1. L21 ScCu2In: PET-OMAD-S (machine-learned potential) lowest Γ-point phonon frequency excluding acoustic modes (imaginary reported as negative) 118.6 cm⁻¹, αV/3 (300 K) 16.66 ppm/°C, Gruneisen gamma at 300 K 2.015, constant-pressure heat capacity at 300 K 98.12 J/(mol K), entropy at 298.15 K 146.64 J/(mol K)
2. BaO2 (space group Cmcm, No. 63): PBEsol lowest Γ-point phonon frequency excluding acoustic modes (imaginary reported as negative) 91.84 cm⁻¹, αV/3 (300 K) 27.11 ppm/°C, Gruneisen gamma at 300 K 0.582, constant-pressure heat capacity at 300 K 64.80 J/(mol K), entropy at 298.15 K 85.80 J/(mol K) [observed: BaO2 (I4/mmm): heat capacity 66.9 J/(mol K) (298 K), standard entropy 93.1 J/(mol K) (298 K)]
3. CuPt3 (space group Pmmm, No. 47): PBEsol lowest Γ-point phonon frequency excluding acoustic modes (imaginary reported as negative) 71.27 cm⁻¹, αV/3 (300 K) 9.238 ppm/°C, Gruneisen gamma at 300 K 2.441, constant-pressure heat capacity at 300 K 101.60 J/(mol K), entropy at 298.15 K 156.08 J/(mol K)
4. InAlO3 (space group R3c, No. 161): PET-OMAD-S (machine-learned potential) lowest Γ-point phonon frequency excluding acoustic modes (imaginary reported as negative) 140.1 cm⁻¹, αV/3 (300 K) 5.443 ppm/°C, Gruneisen gamma at 300 K 0.912, constant-pressure heat capacity at 300 K 92.50 J/(mol K), entropy at 298.15 K 81.50 J/(mol K)
5. MgCu2Ga (space group Fm-3m): PBEsol lowest Γ-point phonon frequency excluding acoustic modes (imaginary reported as negative) 114.3 cm⁻¹, αV/3 (300 K) 23.17 ppm/°C, Gruneisen gamma at 300 K 2.515, constant-pressure heat capacity at 300 K 99.36 J/(mol K), entropy at 298.15 K 143.52 J/(mol K)
6. cubic Laves phase ZrCr2: r2SCAN lowest Γ-point phonon frequency excluding acoustic modes (imaginary reported as negative) 186.4 cm⁻¹, αV/3 (300 K) 6.401 ppm/°C, Gruneisen gamma at 300 K 1.415, constant-pressure heat capacity at 300 K 70.62 J/(mol K), entropy at 298.15 K 83.34 J/(mol K) [observed: linear thermal expansion coefficient 10.3 10⁻⁶/K (298 to 1073 K, high-temperature X-ray diffraction); Zr0.3333Cr0.6667 (alloy, P63/mmc): standard entropy 28.46 J/(mol K) (298 K, relaxation calorimetry from 1.8 K)]
7. LiMgPtSn (space group F-43m, No. 216): PET-OMAD-S (machine-learned potential) lowest Γ-point phonon frequency excluding acoustic modes (imaginary reported as negative) 118.2 cm⁻¹, αV/3 (300 K) 16.23 ppm/°C, Gruneisen gamma at 300 K 1.911, constant-pressure heat capacity at 300 K 94.12 J/(mol K), entropy at 298.15 K 131.76 J/(mol K)
8. Mo2IrNi (space group P4/mmm, No. 123): r2SCAN lowest Γ-point phonon frequency excluding acoustic modes (imaginary reported as negative) 145.0 cm⁻¹, αV/3 (300 K) 7.114 ppm/°C, Gruneisen gamma at 300 K 2.187, constant-pressure heat capacity at 300 K 96.92 J/(mol K), entropy at 298.15 K 125.80 J/(mol K)
9. V2Ga (space group I4/mmm, No. 139): PBEsol lowest Γ-point phonon frequency excluding acoustic modes (imaginary reported as negative) 216.5 cm⁻¹, αV/3 (300 K) 8.062 ppm/°C, Gruneisen gamma at 300 K 1.451, constant-pressure heat capacity at 300 K 70.74 J/(mol K), entropy at 298.15 K 81.12 J/(mol K)
10. CuAg (space group Pmmn): PET-OMAD-S (machine-learned potential) lowest Γ-point phonon frequency excluding acoustic modes (imaginary reported as negative) 77.22 cm⁻¹, αV/3 (300 K) 17.26 ppm/°C, Gruneisen gamma at 300 K 2.433, constant-pressure heat capacity at 300 K 49.82 J/(mol K), entropy at 298.15 K 76.06 J/(mol K)
11. Ta3Au (space group Cmmm): PBEsol lowest Γ-point phonon frequency excluding acoustic modes (imaginary reported as negative) 42.38 cm⁻¹, αV/3 (300 K) 7.548 ppm/°C, Gruneisen gamma at 300 K 2.022, constant-pressure heat capacity at 300 K 100.12 J/(mol K), entropy at 298.15 K 160.64 J/(mol K)
12. CdAlBiS (space group R3m, No. 160): PET-OMAD-S (machine-learned potential) lowest Γ-point phonon frequency excluding acoustic modes (imaginary reported as negative) 35.69 cm⁻¹, αV/3 (300 K) 7.993 ppm/°C, α⊥c(300 K) 11.18 ppm/°C, linear thermal expansivity along c at 300 K 1.613 ppm/°C, Gruneisen gamma at 300 K 0.800, constant-pressure heat capacity at 300 K 93.24 J/(mol K)
13. BaRh2P2 (space group I4/mmm, No. 139): PET-OMAD-S (machine-learned potential) lowest Γ-point phonon frequency excluding acoustic modes (imaginary reported as negative) 87.27 cm⁻¹, αV/3 (300 K) 8.435 ppm/°C, Gruneisen gamma at 300 K 1.080, constant-pressure heat capacity at 300 K 115.05 J/(mol K), entropy at 298.15 K 156.35 J/(mol K)
14. MoP (space group P6_3/mmc, No. 194): PBEsol lowest Γ-point phonon frequency excluding acoustic modes (imaginary reported as negative) 176.8 cm⁻¹, αV/3 (300 K) 6.390 ppm/°C, α⊥c(300 K) 6.448 ppm/°C, linear thermal expansivity along c at 300 K 6.274 ppm/°C, Gruneisen gamma at 300 K 1.745, constant-pressure heat capacity at 300 K 43.86 J/(mol K)
15. WCo (space group P4/mmm): r2SCAN lowest Γ-point phonon frequency excluding acoustic modes (imaginary reported as negative) 174.3 cm⁻¹, αV/3 (300 K) 6.585 ppm/°C, α⊥c(300 K) 6.617 ppm/°C, linear thermal expansivity along c at 300 K 6.521 ppm/°C, Gruneisen gamma at 300 K 1.969, constant-pressure heat capacity at 300 K 47.92 J/(mol K)
16. Sr2AuBi (space group Fm-3m): r2SCAN lowest Γ-point phonon frequency excluding acoustic modes (imaginary reported as negative) 37.85 cm⁻¹, αV/3 (300 K) 22.77 ppm/°C, Gruneisen gamma at 300 K 2.048, constant-pressure heat capacity at 300 K 102.64 J/(mol K), entropy at 298.15 K 215.28 J/(mol K)